First-principles data

Li2PtIn (space group F-43m)
functional: PBEsol
lowest optical phonon at the zone centre (negative if imaginary): 136.7 cm⁻¹
mean linear thermal expansion coefficient at 300 K: 15.28 10⁻⁶/K
mean Grüneisen parameter at 300 K: 1.553
heat capacity at constant pressure at 300 K: 92.44 J/(mol K)
entropy at 298.15 K: 127.60 J/(mol K)

inverse perovskite Ca3NTl
functional: PET-OMAD-S (machine-learned potential)
lowest optical phonon at the zone centre (negative if imaginary): 99.15 cm⁻¹
mean linear thermal expansion coefficient at 300 K: 11.74 10⁻⁶/K
mean Grüneisen parameter at 300 K: 1.094
heat capacity at constant pressure at 300 K: 118.05 J/(mol K)
entropy at 298.15 K: 173.75 J/(mol K)

ordered Sc0.5Al0.5N (space group No. 166)
functional: PBEsol
lowest optical phonon at the zone centre (negative if imaginary): 217.2 cm⁻¹
mean linear thermal expansion coefficient at 300 K: 7.678 10⁻⁶/K
thermal expansion coefficient across the c axis at 300 K: 7.505 10⁻⁶/K
thermal expansion coefficient along the c axis at 300 K: 8.026 10⁻⁶/K
mean Grüneisen parameter at 300 K: 1.769
heat capacity at constant pressure at 300 K: 36.08 J/(mol K)

alpha-GeTe (space group No. 160)
functional: PET-OMAD-S (machine-learned potential)
lowest optical phonon at the zone centre (negative if imaginary): 76.54 cm⁻¹
mean linear thermal expansion coefficient at 300 K: 11.94 10⁻⁶/K
thermal expansion coefficient across the c axis at 300 K: 18.96 10⁻⁶/K
thermal expansion coefficient along the c axis at 300 K: -2.108 10⁻⁶/K
mean Grüneisen parameter at 300 K: 0.895
heat capacity at constant pressure at 300 K: 49.22 J/(mol K)
measured: linear thermal expansion coefficient 23 10⁻⁶/K (298 K), heat capacity 52.51 J/(mol K) (298 K)

CaPt5 (space group No. 191)
functional: PBEsol
lowest optical phonon at the zone centre (negative if imaginary): 52.42 cm⁻¹
mean linear thermal expansion coefficient at 300 K: 7.887 10⁻⁶/K
thermal expansion coefficient across the c axis at 300 K: 7.304 10⁻⁶/K
thermal expansion coefficient along the c axis at 300 K: 9.054 10⁻⁶/K
mean Grüneisen parameter at 300 K: 1.978
heat capacity at constant pressure at 300 K: 149.16 J/(mol K)

Sc2AlN3 (space group I4/mmm)
functional: PBEsol
lowest optical phonon at the zone centre (negative if imaginary): 133.6 cm⁻¹
mean linear thermal expansion coefficient at 300 K: 10.53 10⁻⁶/K
thermal expansion coefficient across the c axis at 300 K: 13.70 10⁻⁶/K
thermal expansion coefficient along the c axis at 300 K: 4.178 10⁻⁶/K
mean Grüneisen parameter at 300 K: 2.310
heat capacity at constant pressure at 300 K: 113.94 J/(mol K)

alpha-Mg3Bi2
functional: PET-OMAD-S (machine-learned potential)
lowest optical phonon at the zone centre (negative if imaginary): 54.93 cm⁻¹
mean linear thermal expansion coefficient at 300 K: 15.87 10⁻⁶/K
thermal expansion coefficient across the c axis at 300 K: 5.816 10⁻⁶/K
thermal expansion coefficient along the c axis at 300 K: 35.97 10⁻⁶/K
mean Grüneisen parameter at 300 K: 1.279
heat capacity at constant pressure at 300 K: 121.95 J/(mol K)

In2AlAs3 (space group No. 119)
functional: PBEsol
lowest optical phonon at the zone centre (negative if imaginary): 50.26 cm⁻¹
mean linear thermal expansion coefficient at 300 K: 4.769 10⁻⁶/K
mean Grüneisen parameter at 300 K: 0.591
heat capacity at constant pressure at 300 K: 139.98 J/(mol K)
entropy at 298.15 K: 211.98 J/(mol K)

ordered Cd0.5Zn0.5S (space group No. 156)
functional: PET-OMAD-S (machine-learned potential)
lowest optical phonon at the zone centre (negative if imaginary): 53.32 cm⁻¹
mean linear thermal expansion coefficient at 300 K: 5.390 10⁻⁶/K
thermal expansion coefficient across the c axis at 300 K: 5.692 10⁻⁶/K
thermal expansion coefficient along the c axis at 300 K: 4.787 10⁻⁶/K
mean Grüneisen parameter at 300 K: 0.611
heat capacity at constant pressure at 300 K: 45.94 J/(mol K)

V2C (space group No. 164)
functional: PET-OMAD-S (machine-learned potential)
lowest optical phonon at the zone centre (negative if imaginary): 236.4 cm⁻¹
mean linear thermal expansion coefficient at 300 K: 5.139 10⁻⁶/K
thermal expansion coefficient across the c axis at 300 K: 6.421 10⁻⁶/K
thermal expansion coefficient along the c axis at 300 K: 2.578 10⁻⁶/K
mean Grüneisen parameter at 300 K: 1.180
heat capacity at constant pressure at 300 K: 54.66 J/(mol K)
measured: V2C (phase not stated): heat capacity 58.72 J/(mol K) (298 K)

AlB2-type YB2 (space group P6/mmm)
functional: PET-OMAD-S (machine-learned potential)
lowest optical phonon at the zone centre (negative if imaginary): 349.3 cm⁻¹
mean linear thermal expansion coefficient at 300 K: 7.387 10⁻⁶/K
thermal expansion coefficient across the c axis at 300 K: 7.933 10⁻⁶/K
thermal expansion coefficient along the c axis at 300 K: 6.295 10⁻⁶/K
mean Grüneisen parameter at 300 K: 1.347
heat capacity at constant pressure at 300 K: 54.57 J/(mol K)
measured: linear thermal expansion coefficient 8.5 10⁻⁶/K (along c, 300 to 900 K), linear thermal expansion coefficient 9.4 10⁻⁶/K (in the basal plane, 300 to 900 K), linear thermal expansion coefficient 8.5 10⁻⁶/K (along c, 300 to 900 K)